First-principles data

Within r2SCAN meta-GGA, CuCo2FeN (No. 123) is found to have a calculated band gap of 0.00 eV.
CoBa2Si2O7 (No. 113) was studied in HSE06 hybrid DFT, where its calculated band gap equals 4.71 eV.
cubic spinel cadmium indate was studied in DD-r²SCANH, where its calculated band gap equals 3.13 eV.
Within r2SCAN meta-GGA, AuPd3Eu2Ge4 (No. 115) is found to have a calculated band gap of 0.00 eV.
Pd3BiSb (C2/m) was studied in HSE06 hybrid DFT, where its calculated band gap equals 0.00 eV.
vanadium diselenide (No. 64) was studied in HSE06 hybrid DFT, where its calculated band gap equals 0.70 eV.
MoLiO2 (No. 166) was studied in r²SCAN+U, where its calculated band gap equals 3.40 eV.
Within HSE06 hybrid DFT, CoCu6F12 (No. 2) is found to have a calculated band gap of 0.00 eV.
Within r²SCAN+D3(BJ)-ATM, AgRb2Cl7 (No. 12) is found to have a calculated band gap of 0.80 eV.
Within HSE06 hybrid DFT, Zn4Cd2S5Te (No. 143) is found to have a calculated band gap of 2.65 eV.
Within HSE06 hybrid DFT, celestine (strontium sulfate) is found to have a calculated band gap of 8.02 eV.
NbCa3O5 (No. 14) was studied in HSE06 hybrid DFT, where its calculated band gap equals 2.18 eV.
Sn3Pb3S4Se2 (No. 156) was studied in r2SCAN meta-GGA (remark: doubtful: the cells may differ in a second way, such as a distortion that only some of them made, so their differences needn't come from the stated change), where its calculated band gap equals 0.28 eV.
AlPS3Se (No. 1) was studied in HSE06 hybrid DFT, where its calculated band gap equals 3.03 eV.
In the lab, Mg0.5Zn0.5O (alloy) shows a band gap of 4.5 eV (film). Within G0W0 with spin-orbit coupling, ZnMgO2 (No. 26) is found to have a calculated band gap of 4.70 eV.
Measurements on In0.25Ga0.75N (alloy, wurtzite, P63mc) find a band gap of 2.71 eV (film, spectroscopic ellipsometry). Ga3InN4 (No. 25) was studied in HSE06 hybrid DFT, where its calculated band gap equals 2.05 eV.
Experiment gives BiI3 (rhombohedral R-3) an optical gap of 1.67 eV (single crystal). Within HSE06 hybrid DFT, bismuth iodide (No. 63) is found to have a calculated band gap of 2.44 eV.
In the lab, CoSb3 (Im-3) shows a band gap of 0.23 eV (skutterudite). Within revPBE, cobalt triantimonide (No. 204) is found to have a calculated band gap of 0.12 eV.
Within r2SCAN meta-GGA, ZnCuNi (No. 107) is found to have a calculated band gap of 0.00 eV.
Within HSE06 hybrid DFT, InSrTlF6 (No. 74) is found to have a calculated band gap of 5.91 eV.
Pb2Ba7Li2P12O40 (No. 2) was studied in evGW0@r²SCAN, where its calculated band gap equals 7.19 eV.
Within HSE06 hybrid DFT, AuBa2P (No. 160) is found to have a calculated band gap of 1.22 eV.
Within HSE06 hybrid DFT, Sr2LiB5O10 (No. 11) is found to have a calculated band gap of 7.01 eV.
Within r2SCAN meta-GGA, Ti8Si5C (No. 82) is found to have a calculated band gap of 0.00 eV.
Mg2Ge2PN3 (C2) was studied in HSE06 hybrid DFT, where its calculated band gap equals 2.36 eV.
AgSr2O2Br (No. 166) was studied in r2SCAN meta-GGA, where its calculated band gap equals 3.23 eV.
MnGeO3 (C2/c) was studied in HSE06 hybrid DFT, where its calculated band gap equals 2.61 eV.
Within vdW-DF3-opt1, Mo2Ti2Se5Te3 (No. 156) (+3% biaxial strain parallel to (0001), zero out-of-plane strain) is found to have a calculated band gap of 0.00 eV.
HfZr5AlAs2 (Amm2) was studied in HISS, where its calculated band gap equals 0.00 eV.
Fe4Mn6Ge5Si (No. 1) was studied in r2SCAN meta-GGA, where its calculated band gap equals 0.00 eV.
Within HSE06 hybrid DFT, Ga4In3P4As3 (No. 160) is found to have a calculated band gap of 0.77 eV.
Within HSE06 hybrid DFT, Pb2NaKBr6 (No. 146) is found to have a calculated band gap of 3.50 eV.